{"compound": "P-3m1 Sm2O2S(01-11) on Pmc21 AlInN2(100) [wurtzite (11-20)]", "method": "r²SCAN+rVV10 with HSE06 band edges", "remark": "4f levels left out", "VBM of Sm2O2S relative to AlInN2 [eV]": -0.619, "CBM of Sm2O2S relative to AlInN2 [eV]": 0.799}
{"compound": "Ti3Ni3Li4Sb2O16", "space_group": "Cm", "method": "r²SCAN+U", "density ρ [g/cc]": 4.83, "decomposition energy (negative if stable) [meV atom⁻¹]": 24}
{"compound": "Al2Sc6N", "space_group": "Fm-3m", "method": "r2SCAN", "reflectivity (450 nm) [%]": 53, "reflectivity (550 nm) [%]": 46, "reflectivity (633 nm) [%]": 55, "reflectivity (650 nm) [%]": 59}
{"compound": "Ba2P7Br", "space_group": "P21/m", "method": "r²SCAN and r²SCAN+rVV10", "static relative permittivity": 11}
{"compound": "ordered Sc0.25Ga0.5Al0.25N", "space_group": "Amm2", "method": "r2SCAN", "lattice parameter along the a axis [Å]": 3.229, "b [Å]": 6.525, "c [Å]": 9.072, "density ρ [g/cc]": 4.646, "mean nearest-neighbor separation [Å]": 1.935, "shortest Sc nearest-neighbour distance [Å]": 2.027}
{"compound": "AlTaO4", "space_group": "C2/m", "lab value": "AlTaO4 (alumotantite, Pbcn): density 7.47 g/cm³", "method": "r2SCAN", "density ρ [g/cc]": 6.41, "decomposition energy (negative if stable) [meV atom⁻¹]": 7, "cohesive energy per atom [eV atom⁻¹]": 7.02}
{"compound": "Ba3Ca2Mg3", "space_group": "Immm", "method": "r2SCAN", "worst-axis ρ0λ [×10⁻¹⁶ Ω m²]": 43.5, "current spin polarization [%]": 8}
{"compound": "Pt12CaB6", "space_group": "R-3m", "method": "r2SCAN", "average QTAIM atomic volume of Ca [Å^3]": 15.8, "average QTAIM atomic volume of Pt [Å^3]": 18.6, "average QTAIM atomic volume of B [Å^3]": 6.7}
{"compound": "Fm-3m NbN(100) on I4/mmm Ba2HfS4(001)", "method": "r²SCAN+rVV10 with HSE06 band edges", "remark": "this method failed a lab check: a barrier's change between two metals on one substrate", "n-type barrier height [eV]": -0.160, "p-type barrier height [eV]": 1.78}
{"compound": "TiAg2Na2S4", "space_group": "I-42m", "method": "r²SCAN+rVV10", "ΔE(VB1–VB2) [eV]": 0.45}
{"compound": "Pd7As2Se2", "space_group": "C2/m", "method": "r2SCAN", "Pd 4d projected DOS at the Fermi level (states/eV per Pd atom)": 0.28, "As 4s projected DOS at the Fermi level (states/eV per As atom)": 0.068, "As 4p projected DOS at the Fermi level (states/eV per As atom)": 0.33, "Se 4p projected DOS at the Fermi level (states/eV per Se atom)": 0.46}
{"compound": "Sr2Ag3GaAl4", "space_group": "P-4m2", "method": "r2SCAN", "worst-axis ρ0λ [×10⁻¹⁶ Ω m²]": 24.8}
{"compound": "α-VSr2O4", "space_group": "I4/mmm", "lab value": "VSr2O4 (I4/mmm): band gap 0.2 eV (film, optical conductivity)", "method": "PBEsol+DMFT at 600 K, paramagnetic", "mass renormalisation factor within DMFT": 2.16, "DMFT Sommerfeld coefficient Cel/T per formula unit [mJ/(mol K²)]": 33.3, "largest equal-time local moment ⟨m_z²⟩^(1/2) from dynamical mean-field theory (DMFT) [μB]": 1.58, "max. long-lived local moment mz (DMFT, PM phase) [μB]": 0.69, "calculated energy gap of the paramagnetic state from dynamical mean-field theory [eV]": 0.0}
{"compound": "C10H11NO8Zn", "space_group": "P21", "method": "r²SCAN+rVV10", "Pugh ratio (K/G)": 1.92, "longitudinal sound velocity [km s⁻¹]": 5.08, "transverse wave speed cT [km s⁻¹]": 2.81, "Debye velocity [km s⁻¹]": 3.13, "Debye temp. [K]": 456, "minimum lattice thermal conductivity κ_min [W/m-K]": 1.4}
{"compound": "ordered In0.6Al0.4P0.4Sb0.6", "space_group": "R3m", "method": "r2SCAN", "lowest optical phonon frequency at Γ (imaginary shown as negative) [cm^-1]": 29.30}
{"compound": "B2CS", "space_group": "I-42d", "method": "PBEsol", "remark": "without LO-TO splitting", "highest Γ-point phonon frequency [cm^-1]": 1022}